formula	symmetry	case	experimental value	functional	remark	result
Bi4As2Se3	P-3m1	Yb on Bi's site	-	r2SCAN+rVV10, against HSE06's band edges	-	acceptor level above the VBM 0.35 eV; ionization energy of the deepest defect level, measured from the nearer band edge 0.26 eV
orthorhombic BaNiGa2 intermetallic	Cmcm	-	-	DFT-r2SCAN	-	elastic constant C11 124 GPa; elastic constant C12 35.9 GPa; elastic constant C13 46.1 GPa; elastic constant C22 78.4 GPa; elastic constant C23 36.9 GPa; elastic constant C33 103 GPa
cubic LiScAuAl intermetallic	F-43m	-	-	DFT-PBEsol	-	CBM effective mass 0.83 m0
trigonal magnesium mercury telluride (MgHgTe2)	P3m1	-	-	DFT-PBEsol	doubtful: the gap is so narrow that the bands may be inverted	CBM effective mass 0.04 m0
monoclinic zinc molybdate	P2_1/c	biaxially strained by -1.5% in the (001) plane	unstrained ZnMoO4 (P-1): volume 14.27 Å³/atom (diffraction)	DFT-r2SCAN	-	volume per atom 26 Å³/atom
tetragonal niobium digermanide	I4/mmm	-	-	r2SCAN+rVV10	-	interfacial adhesion work with GaN(10−10) computed using r2SCAN+rVV10 1.95 J/m²; r2SCAN+rVV10 interface energy with GaN(10−10) 1.59 J/m²; wetting ratio with the (10−10) surface of GaN calculated using r2SCAN with rVV10 nonlocal correlation 0.67
cubic lithium ruthenium silicide (LiRu2Si)	Fm-3m	same cell size and shape as LiCo2Si	-	DFT-r2SCAN	without LO-TO splitting	highest Γ-point phonon frequency 644 cm-1
hexagonal ZnSnSSe	P6_3mc	-	-	DFT-HSE06	-	theoretical direct band gap 1.438 eV; median optical transition energy 4.846 eV
BaLaS2	R-3m	-	-	r2SCAN+rVV10	-	ħω_p 4.05 eV; root mean square (RMS) electron velocity on the Fermi surface 6.60 ×10⁵ m/s; bulk resistivity × electron mean free path 20.5 ×10⁻¹⁶ Ω m²; smallest intraband plasma frequency 3.98 eV; maximum plasma frequency 4.18 eV; resistivity scaling figure of merit ρλ for the best axis 19.5 ×10⁻¹⁶ Ω m²
tetragonal Ni3In intermetallic	I4/mmm	(100) slab, 5.7 Å thick film	-	DFT-PBEsol	-	WF 4.7 eV
tetragonal sodium tantalum selenide (Na3TaSe4)	I-42m	-	-	DSH	-	theoretical direct band gap 4.565 eV
trigonal gold antimonide (Au3Sb2)	P-3m1	-	-	DFT-r2SCAN	-	PDOS(EF) of gold 5d orbitals per eV per atom of Au 0.14; PDOS(EF) of antimony 5s orbitals per eV per atom of Sb 0.045; PDOS(EF) of antimony 5p orbitals per eV per atom of Sb 0.73
cubic barium indium ruthenium oxide (Ba2InRuO6)	Fm-3m	-	-	DFT-HSE06	-	theoretical Eg (direct) 2.71 eV
monoclinic palladium osmium sulfide (PdOsS3)	P2_1/c	-	-	r2SCAN+rVV10	-	density 8.06 g/cm³; formation energy with respect to competing phases 205 meV/atom; atomisation energy per atom 4.75 eV/atom; total density of states (TDOS) at EF 0.10 per eV per atom
monoclinic La4BiAs2Se	P2/m	-	-	r2SCAN+rVV10	-	principal component of the electric field gradient at the bismuth site 2.75 ×10²¹ V/m²; quadrupole asymmetry parameter for bismuth 0.65; Bi quadrupolar coupling constant CQ (absolute value) 28.0 MHz; highest-frequency Bi NQR line 4.50 MHz; principal component of the electric field gradient at the selenium site -1.82 ×10²¹ V/m²; quadrupole asymmetry parameter for selenium 0.05
tetragonal TiV5Mo2 intermetallic	I4/mmm	-	-	DFT-r2SCAN	-	average interband ε₂ between 800 and 2500 nm 40